DFT results

Crystal & Symmetry & Case & Method & Remark & Result & lab value \\
\hline
LiYSb2 & P4/nmm & no spin & r2SCAN meta-GGA & - & calculated density 5.75 g cm⁻³; cohesive energy (E_coh) 3.63 eV atom⁻¹; D(EF) 0.24 per eV per atom & - \\
sodium hexafluoroantimonate & Fm-3m & +3% uniaxial strain along [111] & HSE06@PBE & - & theoretical band gap Eg 7.69 eV & - \\
ZrPtS2Se2 & Pm & 2D slab, 1 layer & MACE-MPA-0+D3(BJ) (machine-learned potential) & - & ΔHf -0.74 eV atom⁻¹ & - \\
thallium(I) oxide & R-3m & 2D slab, 4 layers & DFT-LDA & - & cleaving energy 0.31 J m-2 & - \\
SrBi2S4 & R-3m & - & HSE06 hybrid DFT & - & theoretical Eg (direct) 1.94 eV & - \\
K2MnS2 (potassium manganese sulfide) & Ibam & - & r2SCAN+rVV10 & - & theoretical Eg (direct) 2.92 eV & - \\
SClF & P2_1 & - & r2SCAN+D4 & - & theoretical band gap Eg 2.19 eV & - \\
PtTe2 & - & In substituting for Pt in a sheet, 8.33% In & DFT (PBEsol) & - & E_vac − EF 4.81 eV & - \\
Li3AgI4 (lithium silver iodide) & Pmn2_1 & - & DFT (PBE) & - & atomic volume 34.1 A^3/atom & - \\
MgZr3N4 (magnesium zirconium nitride) & Pm-3m & - & r2SCAN meta-GGA & - & atomic volume 11.7 A^3/atom & - \\
AgTiS2 (silver titanium sulfide) & P-3m1 & - & DFT (PBEsol) & - & calculated density 5.466 g cm⁻³; mean nearest-neighbour (NN) spacing 2.512 Å; a-axis lattice constant 3.450 Å; cell parameter along the c axis 6.479 Å; mean bond length between the Ag site and its 6 nearest neighbours 2.691 Å & - \\
Rh3Ag & P4/mmm & - & DFT (PBEsol) & doubtful & calculated density 12.11 g cm⁻³ & - \\
scheelite-type silver pertechnetate & - & - & DFT (PBE) & - & calculated density 5.10 g cm⁻³; ΔE vs. competing phases -81 meV atom⁻¹; cohesive energy (E_coh) 4.78 eV atom⁻¹ & - \\
TlCu2Se2 & I4/mmm & - & r2SCAN+rVV10 & - & minimum plasma frequency over polarization directions 2.08 eV; flat-surface solar absorptance 61 %; plasmonic figure of merit −ε′/ε″ at 633 nm 0.00; reflectance at 633 nm 28 %; light transmittance τv of a layer of thickness 10 nm under daylight illumination 51 %; ΔR between polarizations at 633 nm 8 points & - \\
antiperovskite Mn3AgN & Pm-3m & - & r2SCAN meta-GGA & - & calculated density 7.31 g cm⁻³; ΔE vs. competing phases -15 meV atom⁻¹; cohesive energy (E_coh) 3.79 eV atom⁻¹; D(EF) 0.25 per eV per atom & - \\
K2Be2O3 & P-1 & - & r2SCAN meta-GGA & - & calculated density 2.15 g cm⁻³; ΔE vs. competing phases 64 meV atom⁻¹; cohesive energy (E_coh) 4.80 eV atom⁻¹ & - \\
B3O4Cl & Fdd2 & - & DFT (PBE) & - & atomic volume 15.2 A^3/atom & - \\
HAlO2 & Pmn21 & +1.5% biaxial strain in the (001) plane & DFT (PBEsol) & - & bulk modulus 161 GPa & unstrained HAlO2 (Pmn21): bulk modulus 162.9 GPa (single crystal, Brillouin scattering) \\
lanthanum fluoride & Pnma & - & r2SCAN meta-GGA & - & calculated density 5.69 g cm⁻³; ΔE vs. competing phases 12 meV atom⁻¹; cohesive energy (E_coh) 6.14 eV atom⁻¹ & LaF3 (P-3c1): density 5.93 g/cm³ (single crystal, 335 K), cohesive energy 6.13 eV per atom (heats of formation) \\
rock salt sodium iodide & - & - & DFT-LDA & - & longitudinal wave velocity of the polycrystalline aggregate 2.945 km/s; shear sound speed (polycrystalline) 1.627 km/s; elastic-constant Debye temperature TD 172.4 K & longitudinal speed of sound 2.731 km/s (NaCl structure, polycrystal, derived from elastic constants and density, VRH average), transverse speed of sound 1.518 km/s (NaCl structure, polycrystal, derived from elastic constants and density, VRH average), Debye temperature 164 K (rocksalt, calorimetric, low-temperature limit) \\
orthorhombic distrontium silicide & Pnma & - & r2SCAN+rVV10 & - & effective hole mass mh* along the direction of largest mass 2.60 m0; separation ΔE between the top valence band and the next lower band at the hole band edge 0.02 eV; minimum energy separation to the next conduction band for states near the CBM 0.70 eV; closest approach in energy of the top valence band to the next lower band around the VBM 0.00 eV; averaged effective mass of the heavier carrier type (electron or hole) 0.70 m0; contrast between the preferred directions of electrons and holes 3.7 & - \\
potassium hexafluoroarsenate & R3m & - & r2SCAN+rVV10 & without LO-TO splitting & top zone-centre optical mode 729 1/cm & KAsF6 (R-3): highest zone-centre phonon 703 cm⁻¹ (powder, infrared absorption) \\
KSbV2O8 & R-3 & - & PET-OMat-S (machine-learned potential) & - & lowest Γ-point phonon frequency excluding acoustic modes (imaginary reported as negative) 21.82 1/cm & - \\
WIn2B2 (tungsten indium boride) & Imm2 & - & DFT (PBEsol) & - & ΔHf 0.50 eV atom⁻¹ & - \\
MgMo2O7 & P21/c & - & r2SCAN meta-GGA & - & atomic volume 15.8 A^3/atom & volume 15.68 Å³/atom (diffraction) \\
Sr5Ta4O15 & P-3c1 & - & r2SCAN meta-GGA & - & electronic contribution to the dielectric constant 4.20; lowest zone-center optical phonon frequency 38 1/cm; highest phonon frequency at Γ with the non-analytical term correction 876 1/cm; average polar-mode frequency ⟨ω⟩ 119 1/cm & - \\
titanium tin carbide MAX phase & P6_3/mmc & - & DFT (PBEsol) & - & phonon-limited (1/ρ)(dρ/dT) at T = 300 K 0.42 % per K & - \\
antifluorite Na2Se & Fm-3m & -1.5% uniaxial strain along [001] & rSCAN & - & elastic strain energy 0.730 meV atom⁻¹; axial stress under uniaxial loading (tensile positive) -0.555 GPa & - \\
zinc blende ZnSe & F-43m & +1% biaxial strain in the (111) plane & Stillinger-Weber (force field) & - & atomic volume 23.0 A^3/atom & unstrained ZnSe (F-43m): volume 22.55 Å³/atom (diffraction) \\
potassium tetrachloroferrate(III) & P2_1/c & - & r2SCAN+U+rVV10 & - & calculated density 2.61 g cm⁻³ & - \\
copper(I) iodide & F-43m & - & r2SCAN meta-GGA & - & magnetic moment 0.00 μ_B/atom & - \\
NaZn2As2H & P3m1 & - & r2SCAN meta-GGA & - & atomic volume 18.5 A^3/atom & - \\